| Compound | Space group | System | measured | Theory | Remark | Result |
|---|---|---|---|---|---|---|
| BaRhPdSn2 | P4/nmm | - | - | PBEsol + spin-orbit coupling | - | transition temperature Tc calculated with μ* set to 0.10 0.18 K; transition temperature Tc calculated with μ* set to 0.16 0.00 K |
| Nb2Ni2Al | Cmmm | - | - | r²SCAN | - | G 72.7 GPa; modulus of elasticity 193 GPa; Poisson ratio (ν) 0.33; mass density 7.71 g/cm^3; K 184 GPa; elastic anisotropy index Aᵁ 0.87 |
| KAg2SbS4 | I-42m | - | a = 6.886, c = 8.438 Å (diffraction) | r2SCAN0 | - | lattice parameter a 6.868 angstrom; c-axis lattice parameter 8.622 angstrom |
| ScBr2I | C2/m | - | - | HSE06+D3 | - | cell volume per atom 34.8 Å³ per atom |
| Nb2V2C3 | C2/m | Cr-for-vanadium substitution, 16.7% Cr doping | - | r²SCAN | - | lattice parameter a 10.39 angstrom; b 3.069 angstrom; c-axis lattice parameter 5.210 angstrom; ⟨dNN⟩ (dopant site, 4-fold coordination) 1.985 angstrom; volumetric strain based on volume per atom -0.580 % |
| Sc2MgPt4In | P4/mmm | - | - | r²SCAN | - | unscreened plasma energy of the conduction electrons 6.30 eV; lowest bare plasma energy over all polarisations 5.73 eV; lowest plasmon excitation energy 11.93 eV; Q_LSP (−ε′/ε″) at 633 nm 1.5; solar absorptance at zero transmittance 30 %; visible transmittance T_vis at a film thickness of 10 nm 53 % |
| Be2SnSiAs4 | I-4 | As monovacancy | - | r2SCAN with HSE06 band edges | - | number of unpaired spins in charge state +1 0.00; number of unpaired spins in charge state 0 1; number of unpaired spins in charge state -1 0.00 |
| Tl4MoF7 | C2/m | - | - | r2SCAN+U | - | Tl 6s PDOS per atom integrated over occupied states 1.8; DOS-weighted average of E − E_VBM over occupied Tl 6s states -3.34 eV; Tl 6p PDOS per atom integrated over occupied states 0.5; DOS-weighted average of E − E_VBM over occupied Tl 6p states -3.61 eV; Mo 4d PDOS per atom integrated over occupied states 3.9; DOS-weighted average of E − E_VBM over occupied Mo 4d states -2.49 eV |
| film of BaPd(010) [Cmcm] on Si2CN4(100) [Aea2] | - | - | - | r2SCAN+rVV10 | - | shortest nearest-neighbour distance across the interface 2.42 angstrom; interfacial dipole shift -2.79 eV |
| ZrPtCuAl | F-43m | neutral Cu monovacancy, 32-atom supercell, referenced to the pure elements | - | GGA-PBEsol | - | ΔEf 0.17 eV |
| Hf4MoGe3 (1 0 1) | I4/mcm | 9.3 Å thick film | - | HSE | - | calculated bandgap energy 0.00 eV |
| Cd3BeTe4 | P-43m | I-for-Te substitution, in the growth environment that most promotes this defect | - | r2SCAN+rVV10 with HSE06 band edges | - | formation energy for EF in the middle of the band gap 0.53 eV |
| BeNi2Si | P4/mmm | - | - | HSE12s | - | C13 173.7 GPa; C33 274.1 GPa; C44 120.4 GPa; Poisson's ratio (Voigt–Reuss–Hill average) 0.339 |
| CoNiPt | Imm2 | - | - | r²SCAN | - | reflectance (λ = 450 nm) 65 %; reflectance (λ = 550 nm) 66 %; reflectance (λ = 633 nm) 68 %; reflectance (λ = 650 nm) 69 % |
| Lu2Ni3B6 (1 1 0) | Cmmm | top layer 2 B, then Lu | - | r²SCAN | - | electron work function 4.59 eV |
| YAgTe2 | P-421m | interstitial Ag, in the growth that favours it most | - | r2SCAN+rVV10 with HSE06 band edges | - | formation energy in the +1 charge state with the Fermi level at the valence band maximum 0.07 eV; formation energy in the 0 charge state with the Fermi level at the valence band maximum 1.49 eV; formation energy in the -1 charge state with the Fermi level at the valence band maximum 3.50 eV |
| ScRh2Ir | Cmmm | - | - | r²SCAN | - | mean net atomic charge of Sc from Bader analysis 1.53 e; mean net atomic charge of Rh from Bader analysis -0.52 e; mean net atomic charge of Ir from Bader analysis -0.49 e |
| KLiGeCl6 | F-43m | - | - | vdW-DF | - | frequency of the lowest Γ-point optical mode (negative values denote imaginary frequencies) -172.1 cm⁻¹ |
| BN(110) [F-43m] with a Na2Te(110) [Fm-3m] overlayer | - | - | - | r2SCAN+rVV10 with HSE06 band edges | - | valence-band offset (film minus the substrate) 1.72 eV; conduction-band offset (film minus the substrate) -1.35 eV |
| TiS3 | Cmcm | - | - | r2SCAN+rVV10 | - | Vzz(Ti) -0.157 ×10²¹ V/m²; ηQ(Ti) 0.17; Ti quadrupolar coupling constant CQ (absolute value) 0.935 MHz; position of the highest-frequency peak in the titanium NQR spectrum 0.200 MHz |
| K2PbCr2O8 (01-12) | R-3m | top layer O, then K, from the bulk band edges | - | r²SCAN | - | surface IP 6.53 eV |
| Sr5Au2N2 | C2/m | - | - | r2SCAN+rVV10 | - | Vzz(N) -0.57 ×10²¹ V/m²; ηQ(N) 0.04; N quadrupolar coupling constant CQ (absolute value) 0.284 MHz; position of the highest-frequency peak in the nitrogen NQR spectrum 0.216 MHz |
| Mg2MnO4 | Cmmm | - | Mg2MnO4 (Fd-3m): density 3630 kg/m³ | r2SCAN+U | - | G 95.4 GPa; modulus of elasticity 231 GPa; Poisson ratio (ν) 0.21; mass density 3.86 g/cm^3; K 132 GPa; elastic anisotropy index Aᵁ 0.28 |
| Ba5Sn2P6 | Pbam | - | - | r2SCAN+rVV10 shifted to the HSE06 gap | - | calculated absorption onset energy minus bandgap 0.31 eV; photon energy at which the direct absorption coefficient reaches 10 μm⁻¹ 2.09 eV; optical absorption coefficient for vertical transitions at a wavelength of 589 nm 10 per μm; maximum theoretical PV efficiency for a 0.5-micrometer-thick absorber (direct absorption only) 20.2 % |
| FeSi0.733Ti0.267 | Pm-3m | random alloy | - | HSE | - | calculated bandgap energy 1.04 eV |
| BaSr2Tl3S3Cl3 | Cm | -1% biaxial strain in the (001) plane | - | r2SCAN+SOC | - | calculated bandgap energy 3.01 eV |
| Ag2TeO3 | P21/c | Ag monovacancy, position 4e, fractional coordinates 0.26, 0.75, 0.89, with the crystal's decomposition phases as atomic reservoirs | - | r2SCAN with HSE06 band edges | further charges may be stable | formation energy for EF in the middle of the band gap 0.15 eV |
| FeCo4Ga | C2/m | - | - | r²SCAN | - | G 86 GPa; modulus of elasticity 222 GPa |
| TaVO4 | I41md | start: r²SCAN | - | spin-polarised G0W0 from r2SCAN (with r2SCAN+U's spin-orbit coupling added) | - | CBM spin splitting (G0W0+SOC, r²SCAN starting point) 0.61 eV; E(lowest empty d) − E_CBM (G₀W₀/r²SCAN + SOC) 0.00 eV |
| VCr2Mn | I4/mmm | - | - | r²SCAN | - | average interband ε₂ between 800 and 2500 nm 22 |
| La2NiPt3P4 | P-4m2 | - | - | r²SCAN | - | average interband ε₂ between 800 and 2500 nm 27 |
| LaYCuZn | F-43m | fixed LaYAgZn cell | - | r²SCAN | - | frequency of the lowest Γ-point optical mode (negative values denote imaginary frequencies) 57.64 cm⁻¹ |